{"formula": "iron palladium sulfide (Fe2PdS4)", "sg": "#166", "xc": "r2SCAN+rVV10", "remark": "the magnetic order is undecided", "largest atom-resolved magnetic moment [μ_B]": 1.65, "magnetization [T]": 0.40, "unsigned degree of spin polarisation at EF [%]": 66, "E(lowest non-FM order) − E(FM) [meV per magnetic atom]": 3}
{"formula": "Ti-In compound Ti4In3", "sg": "#139", "xc": "r2SCAN meta-GGA", "largest atom-resolved magnetic moment [μ_B]": 1.11, "magnetization [T]": 0.00, "unsigned degree of spin polarisation at EF [%]": 0.00, "E(lowest non-FM order) − E(FM) [meV per magnetic atom]": -20}
{"formula": "Mn-Co-Ga compound Mn3Co4Ga", "sg": "#139", "xc": "r2SCAN meta-GGA", "largest atom-resolved magnetic moment [μ_B]": 3.12, "magnetization [T]": 1.55, "unsigned degree of spin polarisation at EF [%]": 72}
{"formula": "AlCu2FeO10Sc4", "sg": "#187", "xc": "r2SCAN+U", "largest atom-resolved magnetic moment [μ_B]": 3.77, "magnetization [T]": 0.00, "E(lowest non-FM order) − E(FM) [meV per magnetic atom]": -252}
{"formula": "A-site-ordered perovskite Cu3Fe4NdO12", "xc": "r2SCAN+U", "remark": "4f moments left out", "largest atom-resolved magnetic moment [μ_B]": 3.91, "magnetization [T]": 0.00, "E(lowest non-FM order) − E(FM) [meV per magnetic atom]": -192}
{"formula": "Cr2O4Si", "sg": "#70", "xc": "r2SCANh", "largest atom-resolved magnetic moment [μ_B]": 2.98, "magnetization [T]": 0.00, "E(lowest non-FM order) − E(FM) [meV per magnetic atom]": -167}
{"formula": "Mn-Ni-Ga compound MnNi4Ga3", "sg": "#166", "xc": "r2SCAN meta-GGA", "largest atom-resolved magnetic moment [μ_B]": 3.70, "magnetization [T]": 0.56, "unsigned degree of spin polarisation at EF [%]": 25, "E(lowest non-FM order) − E(FM) [meV per magnetic atom]": 12}
{"formula": "Ba3O5TeYb2", "sg": "#123", "xc": "r2SCAN meta-GGA", "remark": "the magnetic order is undecided", "largest atom-resolved magnetic moment [μ_B]": 0.91, "magnetization [T]": 0.00, "E(lowest non-FM order) − E(FM) [meV per magnetic atom]": 0.0}
{"formula": "BrCl2F6V3", "sg": "#12", "xc": "r2SCAN+U+rVV10", "largest atom-resolved magnetic moment [μ_B]": 1.53, "magnetization [T]": 0.00, "E(lowest non-FM order) − E(FM) [meV per magnetic atom]": -12}
{"formula": "Fe-Zn compound Fe7Zn", "sg": "#123", "xc": "r2SCAN meta-GGA", "largest atom-resolved magnetic moment [μ_B]": 2.82, "magnetization [T]": 2.24, "unsigned degree of spin polarisation at EF [%]": 54, "E(lowest non-FM order) − E(FM) [meV per magnetic atom]": 28}
{"formula": "BaRu2O6", "sg": "P-31m", "xc": "HSE06 hybrid DFT", "largest atom-resolved magnetic moment [μ_B]": 1.54, "magnetization [T]": 0.00, "E(lowest non-FM order) − E(FM) [meV per magnetic atom]": -168}
{"formula": "Fe2Ni2Ir", "sg": "Pmmn", "xc": "r2SCAN meta-GGA", "remark": "the magnetic order is undecided", "largest atom-resolved magnetic moment [μ_B]": 3.19, "magnetization [T]": 1.23, "unsigned degree of spin polarisation at EF [%]": 28, "E(lowest non-FM order) − E(FM) [meV per magnetic atom]": -15}
{"formula": "sodium vanadium oxide (NaVO2)", "sg": "#166", "xc": "r2SCAN+U", "largest atom-resolved magnetic moment [μ_B]": 1.52, "magnetization [T]": 0.00, "E(lowest non-FM order) − E(FM) [meV per magnetic atom]": -45, "lab value": "NaVO2 (C2/m): ordered moment 0.98 μB (powder, for V)"}
{"formula": "V-Pd-Ga compound V6PdGa", "sg": "#200", "xc": "r2SCAN meta-GGA", "largest atom-resolved magnetic moment [μ_B]": 0.84, "magnetization [T]": 0.00, "unsigned degree of spin polarisation at EF [%]": 0.00, "E(lowest non-FM order) − E(FM) [meV per magnetic atom]": -14}
{"formula": "Mn-Co-Ga compound Mn3Co2Ga", "sg": "#65", "xc": "r2SCAN meta-GGA", "remark": "the magnetic order is undecided", "largest atom-resolved magnetic moment [μ_B]": 3.32, "magnetization [T]": 1.99, "unsigned degree of spin polarisation at EF [%]": 6}
{"formula": "cadmium manganese sulfide (CdMnS2)", "sg": "#156", "xc": "r2SCAN meta-GGA", "largest atom-resolved magnetic moment [μ_B]": 4.20, "magnetization [T]": 0.00, "E(lowest non-FM order) − E(FM) [meV per magnetic atom]": -83}
{"formula": "Ag3Mn2O4S4Sr4", "sg": "#72", "xc": "r2SCAN meta-GGA", "largest atom-resolved magnetic moment [μ_B]": 3.65, "magnetization [T]": 0.00, "unsigned degree of spin polarisation at EF [%]": 0.00, "E(lowest non-FM order) − E(FM) [meV per magnetic atom]": -4}
{"formula": "Ti-Ir-Cu compound Ti6IrCu", "sg": "#200", "xc": "r2SCAN meta-GGA", "largest atom-resolved magnetic moment [μ_B]": 0.34, "magnetization [T]": 0.00, "unsigned degree of spin polarisation at EF [%]": 0.00, "E(lowest non-FM order) − E(FM) [meV per magnetic atom]": -6}
{"formula": "Mn-Cu-Ga compound Mn2CuGa", "sg": "#123", "xc": "r2SCAN meta-GGA", "largest atom-resolved magnetic moment [μ_B]": 3.70, "magnetization [T]": 0.00, "unsigned degree of spin polarisation at EF [%]": 0.00, "E(lowest non-FM order) − E(FM) [meV per magnetic atom]": -84.6}
{"formula": "niobium manganese silicide (Nb2Mn4Si5)", "sg": "#72", "xc": "GGA-PBEsol", "largest atom-resolved magnetic moment [μ_B]": 1.48, "magnetization [T]": 0.00, "unsigned degree of spin polarisation at EF [%]": 0.00, "E(lowest non-FM order) − E(FM) [meV per magnetic atom]": -11}
{"formula": "Mn-Ir compound MnIr5", "sg": "#10", "xc": "r2SCAN meta-GGA", "largest atom-resolved magnetic moment [μ_B]": 3.55, "magnetization [T]": 0.00, "unsigned degree of spin polarisation at EF [%]": 0.00, "E(lowest non-FM order) − E(FM) [meV per magnetic atom]": -148}
{"formula": "K2MnCr2S6", "sg": "Cm", "xc": "r2SCAN meta-GGA", "remark": "the magnetic order is undecided", "largest atom-resolved magnetic moment [μ_B]": 3.16, "magnetization [T]": 0.44, "E(lowest non-FM order) − E(FM) [meV per magnetic atom]": 0.0}
{"formula": "lanthanum fluoride (LaF)", "sg": "#131", "xc": "r2SCAN meta-GGA", "largest atom-resolved magnetic moment [μ_B]": 0.05, "magnetization [T]": 0.07, "unsigned degree of spin polarisation at EF [%]": 7}
{"formula": "silver tin fluoride (AgSnF6)", "sg": "#2", "xc": "r2SCAN meta-GGA", "largest atom-resolved magnetic moment [μ_B]": 0.62, "magnetization [T]": 0.00, "E(lowest non-FM order) − E(FM) [meV per magnetic atom]": -2}
{"formula": "titanium ruthenium oxide (Ti2RuO6)", "sg": "#113", "xc": "r2SCAN meta-GGA", "largest atom-resolved magnetic moment [μ_B]": 1.07, "magnetization [T]": 0.00, "unsigned degree of spin polarisation at EF [%]": 0.00}
{"formula": "molybdenum manganese silicide (MoMnSi)", "sg": "#62", "xc": "r2SCAN meta-GGA", "largest atom-resolved magnetic moment [μ_B]": 2.89, "magnetization [T]": 0.00, "unsigned degree of spin polarisation at EF [%]": 0.00, "E(lowest non-FM order) − E(FM) [meV per magnetic atom]": -78.6}
{"formula": "beryllium manganese iron oxide (BeMnFeO4)", "sg": "#62", "xc": "r2SCAN+U", "largest atom-resolved magnetic moment [μ_B]": 3.92, "magnetization [T]": 0.00, "E(lowest non-FM order) − E(FM) [meV per magnetic atom]": -121}
{"formula": "Ta-Ni-Cu compound Ta2Ni9Cu", "sg": "#123", "xc": "r2SCAN meta-GGA", "remark": "the magnetic order is undecided", "largest atom-resolved magnetic moment [μ_B]": 0.31, "magnetization [T]": 0.04, "unsigned degree of spin polarisation at EF [%]": 55, "E(lowest non-FM order) − E(FM) [meV per magnetic atom]": 0.0}
{"formula": "Zr-Cu compound Zr5Cu4", "sg": "#139", "xc": "r2SCAN meta-GGA", "remark": "the magnetic order is undecided", "largest atom-resolved magnetic moment [μ_B]": 0.42, "magnetization [T]": 0.00, "unsigned degree of spin polarisation at EF [%]": 0.00, "E(lowest non-FM order) − E(FM) [meV per magnetic atom]": -2}
{"formula": "titanium manganese hydride (Ti3Mn2H2)", "sg": "#139", "xc": "GGA-PBEsol", "remark": "the magnetic order is undecided", "largest atom-resolved magnetic moment [μ_B]": 0.49, "magnetization [T]": 0.10, "unsigned degree of spin polarisation at EF [%]": 36, "E(lowest non-FM order) − E(FM) [meV per magnetic atom]": 0.0}
{"formula": "manganese nitride (Mn4N3)", "sg": "#139", "xc": "r2SCAN meta-GGA", "largest atom-resolved magnetic moment [μ_B]": 3.33, "magnetization [T]": 0.13, "unsigned degree of spin polarisation at EF [%]": 47, "E(lowest non-FM order) − E(FM) [meV per magnetic atom]": -198}
{"formula": "Ag8Cu8Zn7ZrSn8Se32", "sg": "I-4", "xc": "r2SCAN+rVV10", "largest atom-resolved magnetic moment [μ_B]": 0.28, "magnetization [T]": 0.00, "unsigned degree of spin polarisation at EF [%]": 0.00, "E(lowest non-FM order) − E(FM) [meV per magnetic atom]": -5}